HSE06 run on BaSrPdO3 (Imm2) finished: computed smallest valence-to-conduction band separation at the same k-point = 2.29 eV
r2SCAN run on barium calcium aluminum fluoride BaCaAlF7 (P-421m) finished: average volume per atom = 15 Å³/atom; vs measured: BaCaAlF7 (P2/c): volume = 13.59 Å³/atom (293 K, diffraction)
r2SCAN run on CaCd(SeO3)2 (P21/c) finished: computed energy gap = 4.3 eV
RPBE run on aluminum indium phosphide Al3InP4 (P-43m) (remark: doubtful: it includes the strain energy of another functional's geometry) finished: enthalpy of mixing ΔH_mix from the F-43m end members InP and AlP = 14.31 meV/atom
RPBE run on Cu3Au-type ScPt3, +4.5% uniaxial strain along [001] finished: D(E) averaged from about 0.2 eV below to about 0.2 eV above E_F = 0.684 states/eV per atom, average Fermi velocity = 3.812 10⁵ m/s
LDA run on SbGaSe2S, sheet, two layers, parallel, Se over S finished: adhesion energy between the two layers = 0.107 J/m2
r2SCAN run on Li6AgBiO6 (R-3m) finished: formation enthalpy = -1.6 eV/atom
r2SCAN run on rubidium copper sulfide Rb2Cu5S6 (P-4m2) finished: average volume per atom = 21 Å³/atom
r2SCAN run on sodium calcium zirconium fluoride NaCaZr2F11 (C2/m) finished: density = 3.23 g/cm³, energy relative to competing phases = 16 meV/atom, E_coh = 5.58 eV/atom
r2SCAN run on BaCa(CO3)2 (R32) finished: formation enthalpy = -2.4 eV/atom
PBE run on wurtzite BeO (P63mc) finished: computed E_g^dir = 7.556 eV; vs measured: band gap = 10.6 eV
PBEsol run on Al2AsSb (P-4m2) finished: minimum optical phonon frequency ω_min at the Γ point (imaginary modes negative) = 74.43 cm⁻¹
PBEsol run on TiMo3 (Cmmm) finished: minimum optical phonon frequency ω_min at the Γ point (imaginary modes negative) = 110.9 cm⁻¹, λ_e-ph = 0.577, electronic mean free path ℓ at 300 K = 6.888 nm
r2SCAN run on intermetallic Mn3Ni4Al (Im-3m) finished: energy relative to competing phases = 26 meV/atom, Fermi-level density of states = 0.56 per eV per atom
r²SCAN+rVV10 run on zirconium titanium chloride Zr2TiCl6 (Cm) (remark: the magnetic order is undecided) finished: net magnetic moment μ = 0.0 μB/atom
r2SCAN run on lead zinc tungsten oxide Pb2ZnWO6 (R-3) finished: formation enthalpy = -1.8 eV/atom